Computed values

Within DFT-r2SCAN, LiGaO2 (Pna21) (remark: signs depend on the cell's orientation) is found to have an e15 of 0.34 C m⁻², an e24 of 0.31 C m⁻², an e31 of 0.41 C m⁻², an e32 of 0.47 C m⁻² and an e33 of -1.03 C m⁻². NaAg2YCl6 (R3) was studied in DFT-PBEsol, where its me* equals 0.41 mₑ. IrPtZn4Ge2 (P-6m2, no. 187) was studied in DFT-r2SCAN, where its unscreened intraband plasma energy equals 4.58 eV, its minimum unscreened ħω_p over polarizations equals 1.58 eV, its lowest plasmon energy equals 16.94 eV, its solar absorptance of an opaque sample equals 47 %, its luminous transmittance of a 10 nm thick film equals 25 % and its hyperbolic window width equals 0.00 eV. Tantalum replacing antimony in Sb3AsS6 (Pmc21, no. 26) was studied in r²SCAN+rVV10, against HSE06's band edges, where its donor ionization energy ΔED from the conduction band edge equals 0.33 eV and its acceptor charge transition level referenced to the VBM equals 1.12 eV. Within DFT-r2SCAN, N on C's site next to S on C's site in C (Fd-3m) (remark: N_C–S_C(-1) has rearranged away from the named sites) is found to have a pairing energy (N_C[-] + S_C[0] → (N_C–S_C)[-], positive = bound) of 3.24 eV. Within DFT-r2SCAN, Sr3IrGa (Pmmn, no. 59) is found to have an electronic density of states N(EF) with SO coupling of 0.63 per eV per atom. Pd3Pt2Zn3 (Immm, no. 71) was studied in DFT-r2SCAN, where its real dielectric function ε1(633 nm) equals -7.9 and its imaginary permittivity ε″ at 633 nm equals 24. Within r²SCAN+rVV10, LiPb2InI6 (R3, no. 146) is found to have a per-atom electron population of the occupied Pb(6s) states of 2.0, an occupied Pb 6s band center relative to the valence band maximum of -7.70 eV, a per-atom electron population of the occupied Pb(6p) states of 1.6, a per-atom electron population of the occupied In(5s) states of 2.0, an occupied In 5s band center relative to the valence band maximum of -2.72 eV and a per-atom electron population of the occupied In(5p) states of 1.0. A neutral arsenic-on-antimony antisite defect in In3As2Sb (P63mc, no. 186) (relative to the pure elements, supercell of 36 atoms) was studied in BEEF-vdW (remark: doubtful: it includes the strain energy of another functional's geometry), where its formation energy equals -0.59 eV. Within DFT-r2SCAN, YRu3Si2 (P6/mmm, no. 191) is found to have a real dielectric function ε1(633 nm) of -5.7 and an imaginary permittivity ε″ at 633 nm of 10. Cs2KRbAu2P2 (Pm, no. 6) (under an applied pressure of 8 GPa) was studied in DFT-PBEsol, where its lowest optical phonon frequency at Γ (imaginary shown as negative) equals 50.17 1/cm. The (0001) surface of LaPtSn (P-62m) (ending in Pt2Sn3 over La3Pt) was studied in DFT-r2SCAN, where its vacuum work function equals 4.69 eV. Within r²SCAN+rVV10, non-crystalline HfO2–Nb2O5 (71.8 mol% HfO2, 28.2 mol% Nb2O5) (remark: a learned potential made the glass) is found to have a mean Born effective charge (BEC) on hafnium atoms of 5.24 e, a mean Born effective charge (BEC) on niobium atoms of 5.70 e and a mean Born effective charge (BEC) on oxygen atoms of -2.46 e. Within r²SCAN+rVV10 with HSE06 band edges, Fm-3m CaF2(111) on I4/mmm Ca2ZnN2(110) is found to have a VBM of CaF2 relative to Ca2ZnN2 of -5.61 eV and a CBM of CaF2 relative to Ca2ZnN2 of 2.28 eV. In2Al2PSbAs2 (Pm, no. 6) was studied in MS1, where its volume equals 26.6 Å³/atom. Within DFT-r2SCAN, CMo2 (P-3m1, no. 164) (-1.5% equibiaxial strain in (10-10)) is found to have a volume of 12.2 Å³/atom. Within HSE06 + SOC, electrons in KMgH9C2O10 (P-1, no. 2) is found to have a maximum power factor divided by relaxation time at room temperature of 3.2 ×10¹⁰ W/(m K² s), a maximum power factor divided by relaxation time at 600 K of 8.9 ×10¹⁰ W/(m K² s) and a maximum power factor divided by relaxation time at 900 K of 16 ×10¹⁰ W/(m K² s). Within PET-OMAD-S (machine-learned potential), MgZnSiAl2 (I4mm, no. 107) is found to have a lowest optical phonon frequency at Γ (imaginary shown as negative) of 85.97 1/cm. Cu2MgSnSe4 (I-4, no. 82) was studied in DFT-r2SCAN, where its energy above the hull (EAH) equals 21 meV per atom, its cohesive energy equals 3.47 eV/atom, its calculated density equals 5.07 g/cm³ and its formation energy with SOC equals -0.612 eV/atom. Measurements on Cu2MgSnSe4 (tetragonal, I-42m) find a density of 5.197 g/cm³ (polycrystal, calculated from X-ray cell). BaAu2SiSe4 (I222, no. 23) was studied in r²SCAN0, where its calculated energy band gap equals 2.45 eV. Within r²SCAN + SOC, electrons in SrZrWO6 (P-31c) (remark: The electrons are so heavy that they may hop rather than move in bands, which the calculation assumes) is found to have a S at carrier concentration 1e+18 cm⁻³ and T = 300 K of -689 uV/K, a S at carrier concentration 1e+19 cm⁻³ and T = 300 K of -492 uV/K, a S at carrier concentration 1e+20 cm⁻³ and T = 300 K of -300 uV/K and a S at carrier concentration 1e+21 cm⁻³ and T = 300 K of -134 uV/K. Within DFT-r2SCAN, SrNi4Sn2 (I4/mcm, no. 140) is found to have a volume of 16.9 Å³/atom. Pb7Mn2Si6O21 (R3c, no. 161) was studied in DFT-r2SCAN, where its net spin moment equals 0.00 Bohr magnetons per atom. a cadmium selenide (110) [F-43m]/zirconia(110) [Pca21] junction was studied in r²SCAN+rVV10 with HSE06 band edges, where its VBM of CdSe relative to ZrO2 equals 1.96 eV and its CBM of CdSe relative to ZrO2 equals -2.15 eV. BaIn3Al (I4mm, no. 107) was studied in DFT-r2SCAN, where its ⟨ε2^inter⟩ (800–2500 nm) equals 28. Within DFT-r2SCAN, Sc2Co5NiB4 (Cmmm, no. 65) is found to have a calculated density of 6.692 g/cm³, a mean nearest-neighbour distance of 2.156 Å, a lattice parameter a of 4.884 Å, a b-axis lattice constant of 8.387 Å, a cell parameter along the c axis of 5.893 Å and a mean bond length at the Co site for 4-fold coordination of 2.032 Å. Li2CaHfF8 (I-4, no. 82) was studied in DFT-HSE06, where its calculated direct gap Eg^dir equals 9.52 eV, its calculated band gap including spin-orbit coupling equals 9.46 eV and its calculated smallest same-k valence-to-conduction gap with SOC equals 9.51 eV. Ag2HF3 (P-1, no. 2) was studied in DFT-r2SCAN, where its first-neighbor distance r(H–F) equals 1.07 Å and its first-neighbor distance r(Ag–F) equals 2.18 Å. Within DFT-r2SCAN, HfNiAl4 (Cmcm, no. 63) is found to have a Hf 5d projected DOS at the Fermi level (states/eV per Hf atom) of 0.70, a Ni 3d projected DOS at the Fermi level (states/eV per Ni atom) of 0.26 and an Al 3p projected DOS at the Fermi level (states/eV per Al atom) of 0.13. Within r²SCAN+U, gamma-LiFeO2 (I41/amd) is found to have a bulk modulus B0 of 140 GPa. In experiments on LiFeO2 (disordered rock salt, Fm-3m), the bulk modulus is 152.8 GPa (300 K, synchrotron powder XRD). La7NiPt4 (Cm, no. 8) was studied in DFT-r2SCAN, where its calculated band gap including spin-orbit coupling equals 0.00 eV. Ba2MgAu3As4 (P-4m2, no. 115) was studied in DFT-r2SCAN, where its wavelength of the reflectance dip equals 600 nm and its reflectivity at the dip equals 37 %.